DFT results

r2SCAN meta-GGA predicts that Fe5B3 [I4/mcm, no. 140] has an isochoric heat capacity (50 K) of 11.2 J/(mol K), an isochoric heat capacity (100 K) of 56.0 J/(mol K), an isochoric heat capacity (200 K) of 123.2 J/(mol K), an isochoric heat capacity (298 K) of 155.2 J/(mol K), an isochoric heat capacity (600 K) of 186.4 J/(mol K) and an isochoric heat capacity (1000 K) of 194.4 J/(mol K).
r2SCAN meta-GGA predicts that GdLiCl4 [I4_1/a, no. 88] has an isochoric heat capacity (50 K) of 43.8 J/(mol K), an isochoric heat capacity (100 K) of 91.2 J/(mol K), an isochoric heat capacity (200 K) of 128.4 J/(mol K), an isochoric heat capacity (298 K) of 139.2 J/(mol K), an isochoric heat capacity (600 K) of 147.0 J/(mol K) and an isochoric heat capacity (1000 K) of 148.8 J/(mol K).
r2SCAN meta-GGA predicts that BaSrSn [Pnma] has an isochoric heat capacity (50 K) of 48.9 J/(mol K), an isochoric heat capacity (100 K) of 66.3 J/(mol K), an isochoric heat capacity (200 K) of 72.6 J/(mol K), an isochoric heat capacity (298 K) of 73.8 J/(mol K), an isochoric heat capacity (600 K) of 74.7 J/(mol K) and an isochoric heat capacity (1000 K) of 74.7 J/(mol K).
r2SCAN+rVV10 predicts that ZnSb2F12 [P-1, no. 2] has an isochoric heat capacity (50 K) of 68 J/(mol K), an isochoric heat capacity (100 K) of 153 J/(mol K), an isochoric heat capacity (200 K) of 253 J/(mol K), an isochoric heat capacity (298 K) of 302 J/(mol K), an isochoric heat capacity (600 K) of 351 J/(mol K) and an isochoric heat capacity (1000 K) of 366 J/(mol K).
r2SCAN meta-GGA gives cubic double perovskite NbAlSr2O6 an isochoric heat capacity (50 K) of 30 J/(mol K), an isochoric heat capacity (100 K) of 82 J/(mol K), an isochoric heat capacity (200 K) of 154 J/(mol K), an isochoric heat capacity (298 K) of 192 J/(mol K), an isochoric heat capacity (600 K) of 231 J/(mol K) and an isochoric heat capacity (1000 K) of 243 J/(mol K).
r2SCAN+rVV10 gives C5H9NO2PbS [P2_1, no. 4] an isochoric heat capacity (50 K) of 46 J/(mol K), an isochoric heat capacity (100 K) of 89 J/(mol K), an isochoric heat capacity (200 K) of 148 J/(mol K), an isochoric heat capacity (298 K) of 194 J/(mol K), an isochoric heat capacity (600 K) of 296 J/(mol K) and an isochoric heat capacity (1000 K) of 369 J/(mol K).
r2SCAN+rVV10 predicts that KBiSe2 [R-3m] has an isochoric heat capacity (50 K) of 50.0 J/(mol K), an isochoric heat capacity (100 K) of 81.2 J/(mol K), an isochoric heat capacity (200 K) of 94.4 J/(mol K), an isochoric heat capacity (298 K) of 97.2 J/(mol K), an isochoric heat capacity (600 K) of 99.2 J/(mol K) and an isochoric heat capacity (1000 K) of 99.6 J/(mol K).
r2SCAN meta-GGA predicts that scheelite-type MoPbO4 has an isochoric heat capacity (50 K) of 37.8 J/(mol K), an isochoric heat capacity (100 K) of 67.8 J/(mol K), an isochoric heat capacity (200 K) of 100.2 J/(mol K), an isochoric heat capacity (298 K) of 117.0 J/(mol K), an isochoric heat capacity (600 K) of 138.0 J/(mol K) and an isochoric heat capacity (1000 K) of 145.2 J/(mol K). Experimentally, it has a heat capacity of 119.7 J/(mol K) (298.15 K, evaluated compilation).
r2SCAN+rVV10 predicts that AlInBa2Se5 [Cmc2_1, no. 36] has an isochoric heat capacity (50 K) of 97.2 J/(mol K), an isochoric heat capacity (100 K) of 163.8 J/(mol K), an isochoric heat capacity (200 K) of 203.4 J/(mol K), an isochoric heat capacity (298 K) of 214.2 J/(mol K), an isochoric heat capacity (600 K) of 221.4 J/(mol K) and an isochoric heat capacity (1000 K) of 223.2 J/(mol K).
r2SCAN meta-GGA predicts that Al2MgS4 [Fd-3m, no. 227] has an isochoric heat capacity (50 K) of 16.8 J/(mol K), an isochoric heat capacity (100 K) of 65.1 J/(mol K), an isochoric heat capacity (200 K) of 127.4 J/(mol K), an isochoric heat capacity (298 K) of 149.8 J/(mol K), an isochoric heat capacity (600 K) of 168.0 J/(mol K) and an isochoric heat capacity (1000 K) of 172.2 J/(mol K).
r2SCAN meta-GGA gives kotulskite (PdTe) an isochoric heat capacity (50 K) of 26.8 J/(mol K), an isochoric heat capacity (100 K) of 41.6 J/(mol K), an isochoric heat capacity (200 K) of 47.6 J/(mol K), an isochoric heat capacity (298 K) of 48.8 J/(mol K), an isochoric heat capacity (600 K) of 49.6 J/(mol K) and an isochoric heat capacity (1000 K) of 49.8 J/(mol K). In experiments on PdTe (P63/mmc), the heat capacity is 51.3 J/(mol K) (kotulskite, 298.15 K).
r2SCAN+rVV10 gives MgSn4Te5 [R-3m] an isochoric heat capacity (50 K) of 153 J/(mol K), an isochoric heat capacity (100 K) of 216 J/(mol K), an isochoric heat capacity (200 K) of 240 J/(mol K), an isochoric heat capacity (298 K) of 245 J/(mol K), an isochoric heat capacity (600 K) of 248 J/(mol K) and an isochoric heat capacity (1000 K) of 249 J/(mol K).
r2SCAN meta-GGA gives PtAg6F12 [R-3, no. 148] an isochoric heat capacity (50 K) of 160 J/(mol K), an isochoric heat capacity (100 K) of 283 J/(mol K), an isochoric heat capacity (200 K) of 390 J/(mol K), an isochoric heat capacity (298 K) of 428 J/(mol K), an isochoric heat capacity (600 K) of 462 J/(mol K) and an isochoric heat capacity (1000 K) of 469 J/(mol K).
r2SCAN meta-GGA predicts that GaCaSrGeN [P2_1/m, no. 11] has an isochoric heat capacity (50 K) of 33.5 J/(mol K), an isochoric heat capacity (100 K) of 72.0 J/(mol K), an isochoric heat capacity (200 K) of 102.5 J/(mol K), an isochoric heat capacity (298 K) of 112.5 J/(mol K), an isochoric heat capacity (600 K) of 121.5 J/(mol K) and an isochoric heat capacity (1000 K) of 123.5 J/(mol K).
r2SCAN meta-GGA predicts that L12 Ru3Nb has an isochoric heat capacity (50 K) of 27.2 J/(mol K), an isochoric heat capacity (100 K) of 67.2 J/(mol K), an isochoric heat capacity (200 K) of 89.6 J/(mol K), an isochoric heat capacity (298 K) of 95.2 J/(mol K), an isochoric heat capacity (600 K) of 98.4 J/(mol K) and an isochoric heat capacity (1000 K) of 99.2 J/(mol K).
r2SCAN+U predicts that CrDyTeO6 [P-31c, no. 163] has an isochoric heat capacity (50 K) of 22.5 J/(mol K), an isochoric heat capacity (100 K) of 59.4 J/(mol K), an isochoric heat capacity (200 K) of 123.3 J/(mol K), an isochoric heat capacity (298 K) of 162.9 J/(mol K), an isochoric heat capacity (600 K) of 205.2 J/(mol K) and an isochoric heat capacity (1000 K) of 216.9 J/(mol K).